{"formula": "ThOS", "sg": "P4/nmm", "xc": "r2SCAN", "V/N [A^3/atom]": 18, "experiment": "volume = 17.66 Å³/atom (diffraction)"}
{"formula": "CaRhAl", "sg": "Pnma", "xc": "r2SCAN", "V/N [A^3/atom]": 19}
{"formula": "Bi3NiO6", "sg": "P-1", "xc": "r²SCAN+U+rVV10", "calculated energy gap [eV]": 1.0}
{"formula": "MgAm2(BO3)2", "sg": "C2/m", "xc": "r2SCAN", "mean Bader effective charge Q_B of Mg [e]": 1.77, "mean Bader effective charge Q_B of Am [e]": 1.57, "mean Bader effective charge Q_B of B [e]": 2.38, "mean Bader effective charge Q_B of O [e]": -1.61}